Calculated properties

Compound & Symmetry & Case & experimental value & Method & Remark & Result \\
\hline
cesium manganese tin telluride (Cs$_{2}$MnSnTe$_{4}$) & Fddd & - & - & r²SCAN+rVV10 & - & mean Bader charge (Cs) 0.79 e; mean Bader charge (Mn) 0.93 e; mean Bader charge (Sn) 0.74 e; mean Bader charge (Te) -0.81 e \\
C$_{24}$H$_{22}$ClNO$_{3}$ & P1 & - & - & r²SCAN+rVV10 & - & quadrupole coupling size (Cl) 68.1 MHz; highest NQR line (Cl) 34.2 MHz \\
Si$_{3}$Ge$_{2}$Sn & P3m1 & - & - & PBEsol & - & lowest optical phonon at the zone centre (negative if imaginary) 36.89 cm⁻¹ \\
vanadium molybdenum boride (VMo$_{2}$B$_{2}$) & P4/mbm & - & - & r²SCAN & - & formation energy -0.6 eV per atom \\
SiSeS (100) & C2/m & terminated by Se over S, from the bulk band edges & - & HSE06 & - & surface ionization energy 6.5 eV \\
MgZn2-type ZrOs$_{2}$ & - & - & Debye temperature 346 K (polycrystal, calorimetric, low-temperature heat capacity) & r²SCAN & metallic, and in good metals electrons carry most of the heat & bulk over shear modulus 2.87; longitudinal sound speed 5.13 km/s; transverse sound speed 2.50 km/s; mean sound speed 2.81 km/s; Debye temperature 327 K; minimum lattice thermal conductivity 0.86 W/(m K) \\
Cmcm Hf3AlN(010) on F-43m GaN(110) & - & - & - & r²SCAN+rVV10 & this method failed a lab check: work of separation & work of separation 4.06 J/m² \\
tantalum vanadium oxide (Ta$_{2}$VO$_{6}$) & C2/m & - & - & r²SCAN+U & - & gap slope with pressure -29.4 meV/GPa; computed gap slope with log volume 3.50 eV; computed least direct gap slope with log volume 3.73 eV; log moment slope with log volume 0.06; hydrostatic bulk modulus 119 GPa \\
Ge2SSe & Pmn21 & +1.6% biaxial strain in the (010) plane & - & rev-vdW-DF2 & doubtful & electron effective mass 0.27 electron masses \\
KMn2Cr3Te8 & C2/m & - & - & r²SCAN+rVV10 & - & quadrupole coupling size (Mn) 11.0 MHz; highest NQR line (Mn) 3.23 MHz \\
PrInO3 & Pnma & at 600 K & - & r²SCAN & - & lattice thermal conductivity within one 100 nm grain (a) 1.8 W/(m K); lattice thermal conductivity within one 100 nm grain (b) 1.8 W/(m K); lattice thermal conductivity within one 100 nm grain (c) 1.8 W/(m K) \\
scandium nickel boride (Sc$_{3}$Ni$_{7}$B$_{2}$) & R-3m & - & - & r²SCAN & - & mean Bader charge (Sc) 1.55 e; mean Bader charge (Ni) -0.58 e; mean Bader charge (B) -0.31 e \\